Simulation summary

tetragonal CaZnF4 in I41/a
functional: DFT (r2SCAN)
net magnetic moment μ: 0.00 μB/atom

tetragonal Lu3ScZn2In2 in I4mm
functional: DFT (PBEsol)
bulk modulus: 73 GPa

CeAu2Al in Fm-3m
functional: WC
spin polarisation in the vicinity of the Fermi level: 33.15 %
largest atomic spin magnetic moment: 0.361 Bohr magnetons

cubic AlCr5Se8 in F-43m
functional: DFT (r2SCAN)
electron density-of-states effective mass: 2.1 m₀
N_C (300 K): 7.8e+19 cm^-3
energy of the next same-spin conduction band above the lowest conduction band: 0.17 eV
ΔE from CBM to opposite-spin CBM: 0.11 eV
hole effective mass m_h*: 3.2 m₀
valence-band density-of-states effective mass: 3.9 m₀

monoclinic FeNbO4 in P2/c, (010) surface
functional: r2SCAN+U
surface IP: 7.19 eV

alpha-germanium monosulfide
functional: r2SCAN+rVV10 shifted to the HSE06 gap
n_∞: 3.21
ion-clamped dielectric constant: 10.3
n(589 nm): 3.74
static electronic birefringence: 0.064
589 nm birefringence: 0.202
optical absorption edge at 1 μm⁻¹ (direct transitions only): 2.37 eV
lab value: refractive index = 3.48 (at 589 nm), electronic permittivity = 14.8 (along c)

triclinic Dy6CrSi2S14 in P1
functional: DFT (r2SCAN)
EFG V_zz (Cr): -6.26 ×10²¹ V/m²
chromium electric field gradient (EFG) asymmetry parameter: 0.16
absolute value of eQV_zz/h at the chromium nucleus: 22.7 MHz
highest nuclear quadrupole resonance frequency of chromium: 11.4 MHz

YVxFe1−xO3 (x = 0.75) in Pnma, configurationally random alloy
functional: r2SCAN+U
mean nearest-neighbor V–O bond distance: 2.01 angstrom
mean nearest-neighbor Fe–O bond distance: 2.03 angstrom

barytocalcite Ba0.5Ca0.5CO3, interstitial Ca, in the growth environment that most promotes this defect
functional: r2SCAN with HSE06 band edges
remark: further charges may be stable
defect formation energy with E_F halfway between the VBM and CBM: 5.21 eV

monoclinic CoInGa2O6 in C2/c
functional: r2SCAN+U and HSE06
vibrational frequency with the highest IR intensity: 593 1/cm
infrared intensity I_IR of the strongest IR-active phonon: 1267 km/mol
total integrated IR intensity: 7429 km/mol
largest ω_LO among the polar modes: 768 1/cm

cubic Si4Ge3C in P-43m
functional: DFT (PBEsol)
D(E) averaged from about 0.4 eV below to about 0.4 eV above E_F: 0.124 states/eV per atom
mixing enthalpy with respect to F-43m SiC and F-43m SiGe: 258.3 meV atom⁻¹

monoclinic FePd8Cu2 in C2/m, -2% isotropic strain within the (001) plane
functional: DFT (PBEsol)
length of lattice vector a: 13.35 angstrom
b lattice parameter: 3.769 angstrom
c-axis length: 6.191 angstrom
ρ_calc: 11.50 g/cc
nearest-neighbor distance averaged over all atoms: 2.610 angstrom
d_min(Fe–first shell): 2.619 angstrom

monoclinic InCrS2 in Cm
functional: DFT (r2SCAN)
energy above the hull (EAH): 32 meV atom⁻¹
atomization energy per atom: 3.75 eV atom⁻¹
ρ_calc: 4.43 g/cc

Cs3Au3P2 in R-3m
functional: r2SCAN+rVV10
net magnetic moment μ: 0.00 μB/atom

Tl2P2S6 in Immm
functional: r2SCAN shifted to the HSE06 gap
n_∞: 2.36
ion-clamped dielectric constant: 5.58
n(589 nm): 2.49
static electronic birefringence: 0.186
589 nm birefringence: 0.213
optical absorption edge at 1 μm⁻¹ (direct transitions only): 2.98 eV

WSe2 (0001)/SrTiO3 (100) stack
functional: r2SCAN+rVV10 with HSE06 band edges
valence-band offset (film minus the substrate): 1.89 eV
conduction-band offset (film minus the substrate): -0.0273 eV